Simulation summary

According to r²SCAN, Ca6Si2ON [Fm-3m] has a unscreened plasma energy of free electrons of 2.74 eV, a lowest plasmon of 10.98 eV, a sunlight absorbed by an opaque piece of 71 %, a daylight through a 10 nm film of 62 % and a mean interband ε2 from 800 to 2500 nm of 2.4.
At the r²SCAN level, intermetallic Ir2CuZn [C2/m] shows a unscreened plasma energy of free electrons of 5.48 eV, a least unscreened plasma energy over polarisations of 3.67 eV, a lowest plasmon of 15.97 eV, a plasmonic quality −ε1/ε2 at 633 nm of 0.24, a sunlight absorbed by an opaque piece of 35 % and a daylight through a 10 nm film of 17 %.
According to r²SCAN, intermetallic HfTaFe4 [F-43m] has a unscreened plasma energy of free electrons of 3.58 eV, a lowest plasmon of 19.83 eV, a sunlight absorbed by an opaque piece of 41 %, a daylight through a 10 nm film of 14 % and a mean interband ε2 from 800 to 2500 nm of 33.
According to r2SCAN+rVV10, Ag2STe2 [C2/m] has a unscreened plasma energy of free electrons of 3.26 eV, a least unscreened plasma energy over polarisations of 2.65 eV, a sunlight absorbed by an opaque piece of 60 % and a mean interband ε2 from 800 to 2500 nm of 9.0.
At the r²SCAN level, In [R-3m] shows a unscreened plasma energy of free electrons of 9.81 eV, a least unscreened plasma energy over polarisations of 9.13 eV, a lowest plasmon of 11.03 eV, an interband onset of 0.52 eV, a plasmonic quality −ε1/ε2 at 633 nm of 0.67 and a sunlight absorbed by an opaque piece of 16 %. In experiments on In (I4/mmm), the plasma energy is 10.9 eV (unrestricted Drude plus two-Lorentz fit).
At the r²SCAN level, PdS2Se2 [P-1] shows a unscreened plasma energy of free electrons of 3.91 eV, a least unscreened plasma energy over polarisations of 3.08 eV, a lowest plasmon of 20.43 eV, a plasmonic quality −ε1/ε2 at 633 nm of 0.21, a sunlight absorbed by an opaque piece of 46 % and a daylight through a 10 nm film of 47 %.
At the r²SCAN level, Zr4C2PS [P-6m2] shows a unscreened plasma energy of free electrons of 3.69 eV, a least unscreened plasma energy over polarisations of 2.04 eV, a lowest plasmon of 19.46 eV, a sunlight absorbed by an opaque piece of 50 %, a daylight through a 10 nm film of 37 % and a width of hyperbolic range of 0.07 eV.
According to r²SCAN, Mg2ZnAl3 [Cm] has a unscreened plasma energy of free electrons of 5.84 eV, a least unscreened plasma energy over polarisations of 5.17 eV, a lowest plasmon of 13.37 eV, a plasmonic quality −ε1/ε2 at 633 nm of 0.11, a sunlight absorbed by an opaque piece of 30 % and a daylight through a 10 nm film of 6 %.
At the r²SCAN level, intermetallic Ta6RhIr5 [Immm] shows a unscreened plasma energy of free electrons of 6.82 eV, a least unscreened plasma energy over polarisations of 6.14 eV, a lowest plasmon of 14.66 eV, a sunlight absorbed by an opaque piece of 38 %, a daylight through a 10 nm film of 19 % and a width of hyperbolic range of 0.00 eV.
At the r²SCAN level, yttrium zinc boride (Y2ZnB2) [Cmmm] shows a unscreened plasma energy of free electrons of 4.66 eV, a least unscreened plasma energy over polarisations of 3.52 eV, a lowest plasmon of 15.34 eV, a sunlight absorbed by an opaque piece of 49 %, a daylight through a 10 nm film of 33 % and a width of hyperbolic range of 0.00 eV.
According to r²SCAN, YRhIrGa2 [I-4m2] has a unscreened plasma energy of free electrons of 4.87 eV, a least unscreened plasma energy over polarisations of 4.20 eV, a lowest plasmon of 14.54 eV, a sunlight absorbed by an opaque piece of 43 %, a daylight through a 10 nm film of 25 % and a width of hyperbolic range of 0.00 eV.
According to r²SCAN, intermetallic Ta7Mo [R-3m] has a unscreened plasma energy of free electrons of 6.04 eV, a least unscreened plasma energy over polarisations of 5.91 eV, a lowest plasmon of 22.55 eV, a plasmonic quality −ε1/ε2 at 633 nm of 0.21, a sunlight absorbed by an opaque piece of 33 % and a daylight through a 10 nm film of 32 %.
According to r²SCAN, intermetallic MgPt2Al9 [I41/amd] has a unscreened plasma energy of free electrons of 3.56 eV, a least unscreened plasma energy over polarisations of 3.23 eV, a lowest plasmon of 16.98 eV, a plasmonic quality −ε1/ε2 at 633 nm of 0.39, a sunlight absorbed by an opaque piece of 31 % and a daylight through a 10 nm film of 13 %.
At the r²SCAN level, intermetallic SrGaSn [P63/mmc] shows a unscreened plasma energy of free electrons of 1.92 eV, a least unscreened plasma energy over polarisations of 1.62 eV, a lowest plasmon of 12.11 eV, a sunlight absorbed by an opaque piece of 47 %, a daylight through a 10 nm film of 17 % and a width of hyperbolic range of 0.00 eV.
At the r²SCAN level, intermetallic Ti2NbRu3 [P4/mmm] shows a unscreened plasma energy of free electrons of 4.00 eV, a least unscreened plasma energy over polarisations of 2.80 eV, a lowest plasmon of 10.82 eV, a sunlight absorbed by an opaque piece of 41 %, a daylight through a 10 nm film of 11 % and a width of hyperbolic range of 0.00 eV.
At the r²SCAN level, gallium zirconium nitride (GaZr3N2) [P63/mmc] shows a unscreened plasma energy of free electrons of 3.03 eV, a lowest plasmon of 15.14 eV, a plasmonic quality −ε1/ε2 at 633 nm of 0.08, a sunlight absorbed by an opaque piece of 39 %, a daylight through a 10 nm film of 20 % and a width of hyperbolic range of 0.00 eV.